First-principles data

Sc3Rh2Ga (P4/mmm, tetragonal) was studied in DFT (r2SCAN), where its spectral extent of optical hyperbolicity equals 0.00 eV and its mean ε2 over 800–2500 nm (interband only, no Drude term) equals 33.
Within optB86b-vdW, Bi2Ge3Te6 (P6_3mc, hexagonal) is found to have a formation energy from the elements of -0.12 eV/atom. Experimentally, Bi2Ge3Te6 (R-3m) has a formation enthalpy of -234 kJ/mol, or -0.22 eV/atom.
Within DFT (r2SCAN), Li2Nb2Se3Te (P3m1, trigonal) is found to have a cell volume per atom of 19.4 Å³/atom.
Within r²SCAN+rVV10, Cu2ZnSnO4 (P2_1, monoclinic) is found to have a formation energy from the elements of -1.28 eV/atom.
Within PBEsol+D3, CsGeAs (P3m1, trigonal) (remark: without LO-TO splitting) is found to have a top zone-centre optical mode of 244 cm⁻¹.
Within r²SCAN + spin-orbit coupling, Cs2ZrBr5Cl (I4mm, tetragonal) is found to have a SOC-induced valence-band spin splitting of 0.00 meV, a valence-band spin-splitting constant of 0.06 eV Å and a spin-orbit-induced spin splitting in the conduction band of 0.00 meV.
zinc-blende AlP (F-43m) was studied in WC, where its cell volume per atom equals 20.5 Å³/atom.
VFeCoZn (F-43m, cubic) was studied in r²SCAN-L, where its electronic DOS in a window of about ±0.2 eV centered on the Fermi energy equals 0.292 states/eV per atom and its average Fermi velocity equals 1.708 10⁵ m/s.
Within DFT (r2SCAN), TiMo5 (C2/m, monoclinic) is found to have a L* value of 81, an a* value of 0.00, a b* of -1 and a C* of 1.
SrCu2Ga3 (P6/mmm) was studied in DFT (r2SCAN), where its bare Drude plasma energy equals 6.13 eV, its ħω of the lowest plasmon equals 13.35 eV, its plasmonic FOM (−Re ε/Im ε) at 633 nm equals 0.80, its opaque-surface solar absorptance α_sol equals 33 %, its visible light transmittance of a 10 nm film equals 28 % and its spectral extent of optical hyperbolicity equals 0.00 eV.
strontium scandate (Pnma, orthorhombic) (at T = 600 K) was studied in DFT (r2SCAN), where its κL along a in a single 100 nm grain equals 2.3 W/(m·K), its grain-interior phonon thermal conductivity parallel to b at 100 nm grain size equals 4.9 W/(m·K) and its lattice thermal conductivity along the c axis within a single 100 nm grain equals 2.2 W/(m·K).
A Rh_Ti center in rutile titanium dioxide (P4_2/mnm, tetragonal) was studied in r²SCAN with HSE06 band edges (remark: further charges may be stable), where its (1+/0) level relative to the valence band maximum equals 1.05 eV, its (1+/0) level's depth below the conduction band minimum equals 2.33 eV, its (0/1-) level relative to the valence band maximum equals 1.32 eV, its (0/1-) level's depth below the conduction band minimum equals 2.06 eV, its (1-/2-) level relative to the valence band maximum equals 2.89 eV and its (1-/2-) level's depth below the conduction band minimum equals 0.49 eV.
Within DFT (r2SCAN), Sr2IrSn8 (P4/mmm, tetragonal) is found to have a cell volume per atom of 26.3 Å³/atom.
La2CuAg (P4/mmm, tetragonal) was studied in DFT (r2SCAN), where its second-order elastic constant C11 equals 73.9 GPa, its second-order elastic constant C12 equals 49.8 GPa, its second-order elastic constant C13 equals 43.0 GPa, its second-order elastic constant C33 equals 59.9 GPa, its second-order elastic constant C44 equals 22.0 GPa and its second-order elastic constant C66 equals 18.8 GPa.
BaY2Si3O10 (P21/m) was studied in hybrid DFT (HSE06), where its electronic contribution to the dielectric constant equals 2.93, its refractive index equals 1.71, its birefringence magnitude equals 0.025, its sub-bandgap reflectance equals 0.069 and its electronic polarisability equals 20.4 Å³ per formula unit.
Tl3Sc3NpSe8 (R-3m, rhombohedral) was studied in r²SCAN+rVV10, where its largest sphere-integrated spin magnetic moment equals 3.05 μ_B.
BaGaB4O8(OH)·H2O (P-1, triclinic) was studied in DFT (r2SCAN), where its second-order elastic constant C11 equals 118 GPa, its second-order elastic constant C12 equals 40.1 GPa, its second-order elastic constant C13 equals 23.4 GPa, its second-order elastic constant C22 equals 138 GPa, its second-order elastic constant C23 equals 45.1 GPa and its second-order elastic constant C33 equals 101 GPa.
Within r²SCAN+rVV10, a tetragonal V3B2(110)/rhombohedral RbNdS2(10-14) stack (remark: this method failed a lab check: work of separation) is found to have an ideal work of separation of 1.61 J m⁻².
Within DFT (r2SCAN), Na5PbO5 (C2/m, monoclinic) is found to have a total spin magnetization with SOC of 1.00 μB per formula unit.
CsAlH5As3O12 (Cc) was studied in DFT (r2SCAN), where its distance between the nearest hydrogen and oxygen atoms equals 0.98 Å, its distance between the nearest arsenic and oxygen atoms equals 1.67 Å, its distance between the nearest aluminum and oxygen atoms equals 1.88 Å and its distance between the nearest cesium and oxygen atoms equals 3.08 Å.
A F_S center in CuNiSbS3 (P2_12_12_1, orthorhombic) (4a (0.21, 0.13, 0.91)) was studied in r²SCAN with HSE06 band edges, where its 0–0 transition energy for hole capture starting from charge state 0 equals 0.73 eV, its relaxation energy for hole capture in charge state 0 equals 0.15 eV, its mean phonon energy of the q → q + 1 hole-capture transition with q = 0 equals 29 meV, its Huang–Rhys factor S (lower bound, hole capture, q = 0) equals 5.4, its classical nonradiative hole-trapping barrier (defect charge 0 before capture) equals 0.54 eV and its PL band maximum ħω_max for radiative capture of a VBM hole in charge state 0 equals 0.58 eV.
Within r²SCAN+rVV10, C30H44N2O4 (P-1, triclinic) is found to have an occupation n_2p per C atom of 2.9, an occupied C 2p band centre relative to the VBM of -5.13 eV, an occupation n_1s per H atom of 0.7, an occupied H 1s band centre relative to the VBM of -5.36 eV, an occupation n_2p per O atom of 4.2 and an occupied O 2p band centre relative to the VBM of -4.89 eV.
Within DFT (r2SCAN), Ce3Sn (Pm-3m, cubic) is found to have a modulus of elasticity in shear of 30.6 GPa, an E-modulus of 72.5 GPa, a Poisson coefficient of 0.19, a D_calc of 7.73 g/cm3, a bulk modulus under hydrostatic loading of 38.5 GPa and a universal anisotropic index of 0.59.
Within DFT (r2SCAN), rock-salt HfC (Fm-3m) (+2% biaxial strain in the (111) plane) is found to have a lowest Γ-point phonon frequency excluding acoustic modes (imaginary reported as negative) of 379.9 cm⁻¹.
N vacancy in GaAl2N3 (Cm) (site 2a at 0.85 0 0.82) was studied in r²SCAN with HSE06 band edges (remark: further charges may be stable), where its emission bandwidth at 300 K for hole capture by a center of charge 0 equals 0.56 eV.
tellurite (tellurium dioxide) was studied in GW (G0W0 from r²SCAN), where its calculated minimum direct energy gap equals 3.75 eV, its Z_VBM equals 0.78, its quasiparticle weight at the conduction band minimum equals 0.82, its calculated Eg (with SOC) equals 3.67 eV and its calculated Eg^dir (with SOC) equals 3.67 eV. As measured, TeO2 (Pbca) has an optical gap of 3.7 eV (optical absorption).
Within DFT (r2SCAN), Nb6Mo5Rh (Immm, orthorhombic) is found to have a Nb 4d projected DOS at the Fermi level (states/eV per Nb atom) of 0.35, a Mo 4d projected DOS at the Fermi level (states/eV per Mo atom) of 0.61 and a Rh 4d projected DOS at the Fermi level (states/eV per Rh atom) of 0.41.
La8CoRuIr2 (P2/m, monoclinic) was studied in DFT (r2SCAN), where its average QTAIM atomic volume of La equals 30.7 Å^3, its average QTAIM atomic volume of Co equals 30.1 Å^3, its average QTAIM atomic volume of Ru equals 36.7 Å^3 and its average QTAIM atomic volume of Ir equals 38.1 Å^3.
CuCNSe (P6_3mc, hexagonal) was studied in hybrid DFT (HSE06), where its cell volume per atom equals 20.5 Å³/atom.
Within r²SCAN+rVV10, amorphous Ti-Bi-O (cation ratio Ti:Bi = 67:33) (remark: a learned potential made the glass) is found to have a material density of 5.91 g/cm3.
HfAl2 (P6/mmm) was studied in DFT (r2SCAN), where its K0 equals 120 GPa.
IrPS (Pca2_1, orthorhombic) was studied in DFT (r2SCAN), where its formation energy from the elements equals -0.89 eV/atom.